Crystal, Space group, Case, Theory, Remark, Result, experiment
WO2F2, Cc, -, r2SCAN+rVV10, -, E_f -2.60 eV per atom, -
CrGePt6, Fm-3m, -, PBE, -, maximum local moment m_max 2.90 Bohr magnetons; saturation magnetisation μ_0M_s 0.29 T; magnitude of the spin polarisation of the Fermi-level density of states 40 %; ferromagnetic stabilization energy relative to the lowest competing magnetic order 63 meV per magnetic atom, -
wurtzite BP, -, +1.6% biaxial strain in the (11-20) plane, GW (G0W0 from PBE), -, computed minimum direct energy gap 3.409 eV, "BP (F-43m): smallest direct gap 4.25 eV (film, photo- and electroreflectance)"
O3-NaTiS2, R-3m, -, r2SCAN, -, magnetization M 0.00 μB per atom, -
AlReSi, C2, -, r2SCAN+rVV10, -, E_f -0.48 eV per atom, -
Mo6S8Sn, R-3, -, r2SCAN, -, volume per atom 18.9 A^3/atom, volume 18.43 Å³/atom (diffraction)
B3 OZn, -, +2.4% biaxial strain in the (001) plane, PBEsol, -, lowest zone-centre optic mode frequency (negative when imaginary) 354.6 cm-1; mean κ_lat (T = 300 K) 49.43 W/m-K; lattice thermal conductivity perpendicular to the c axis at room temperature 49.42 W/m-K; c-axis component of the lattice thermal conductivity tensor at room temperature 49.44 W/m-K; isotropic average of the lattice thermal conductivity tensor at room temperature in the absence of isotopic disorder 54.92 W/m-K, "unstrained OZn (P63mc): thermal conductivity 54 W/(m K) (single crystal, along c, 300 K); unstrained OZn (hexagonal, P63mc): thermal conductivity 54 W/(m K) (300 K, mean over crystal axes); unstrained OZn (wurtzite, P63mc): thermal conductivity 60 W/(m K) (in the basal plane)"
double perovskite Ba2DyO6Sb, -, -, PBEsol, -, E_f -2.77 eV per atom, -
ordered Ge0.375Si0.625, Amm2, -, PBE0, -, computed minimum direct energy gap 1.891 eV, -
HfO2, P3221, -, PBEsol, doubtful, ρ_calc 4.802 g cm⁻³; lattice parameter c 6.722 Å, HfO2 (phase not stated): density 10.2 g/cm³
O6Sc2SiZn, P21/c, "neutral Si-on-Zn antisite defect (Si_Zn), 40-atom cell", optB88-vdW, -, total spin magnetic moment of the cell 2 Bohr magnetons; maximum spin magnetic moment on a single atom 0.244 Bohr magnetons, -
OsO2, P42/mnm, -, PBEsol, -, phonon-limited temperature coefficient of resistivity α (300 K) 0.52 % per K, -
Hf6N2O9, P1, -, PBE, -, computed minimum direct energy gap 3.80 eV, -
CsClF, I4/mmm, -, r2SCAN, -, E_f -2.01 eV per atom, -
antifluorite Rb2Se, Fm-3m, -, r2SCANh, -, magnetization M 0.00 μB per atom, -
Cs2CaHfO4, P21/m, -, r2SCAN, -, static k value 9.5, -
Ba2ZnMoO6, Fm-3m, "neutral Zn vacancy, 40-atom cell", PBEsol, "doubtful: the moment doesn't fit the electron count, so bands are partly filled on this k-mesh", total spin magnetic moment of the cell 0.743 Bohr magnetons; maximum spin magnetic moment on a single atom 0.077 Bohr magnetons, -
RuSc2Si, Fm-3m, -, PBEsol, -, ρ_calc 5.53 g cm⁻³; electronic DOS g(EF) 0.45 per eV per atom, -
B3 AlP, -, -1.6% biaxial strain in the (110) plane, LDA, -, volume per atom 19.6 A^3/atom, -
Al, -, -1% uniaxial strain along [001], MEAM (force field), -, volume per atom 16.5 A^3/atom, unstrained Al (Fm-3m): volume 16.41 Å³/atom (diffraction)
ordered Ge0.875Si0.125, P3m1, -1% biaxial strain in the (0001) plane, GFN1-xTB (tight binding), doubtful: the gap is so narrow that the bands may be crossed or inverted, computed minimum direct energy gap 0.102 eV, -
YMgCBr, P-3m1, -, HSE06+D3, -, magnetization M 0.00 μB per atom, -
BiLuSe3, Cmc21, -, r2SCAN+rVV10, -, ρ_calc 7.41 g cm⁻³; E_coh per atom 4.25 eV per atom, -
SZn, P63/mmc, -, r2SCAN, -, volume per atom 16.4 A^3/atom, SZn (P63mc): volume 19.81 Å³/atom (diffraction)
Pm2O3, C2/m, "gap: HSE06, wavelength: 589, thickness: 500", "PBE with independent particles and HSE06's gap, at long wavelengths", -, long-wavelength refractive index (IPA) 2.05; Δn(ω→0) in the IPA 0.043, -
R8 Si, R-3, at 5 GPa, EDIP (force field), -, lowest zone-centre optic mode frequency (negative when imaginary) -71.54 cm-1, -
Cr4CuFeSe8, F-43m, -, r2SCAN, -, ρ_calc 5.58 g cm⁻³; signed distance to the hull of all other phases (positive above) -18 meV atom⁻¹; E_coh per atom 3.78 eV per atom, -
Ca3Co4Si4, I-43m, -, r2SCAN, -, computed bandgap energy 0.00 eV, -
cotunnite-type SnCl2, Pnma, -, r2SCAN+rVV10, -, ρ_calc 4.01 g cm⁻³; signed distance to the hull of all other phases (positive above) -232 meV atom⁻¹; E_coh per atom 3.25 eV per atom, "density 3.95 g/cm³ (given as specific gravity), cohesive energy 870.6 kJ/mol (standard enthalpy of atomisation at 298 K)"
F2N3NaP2, P3, -, HSE06, -, E_f -1.34 eV per atom, -
B1 CHf, -, -, r2SCAN, -, volume per atom 12.5 A^3/atom, -
Rh3Cu, Pmmm, -, r2SCAN, -, computed bandgap energy 0.00 eV, -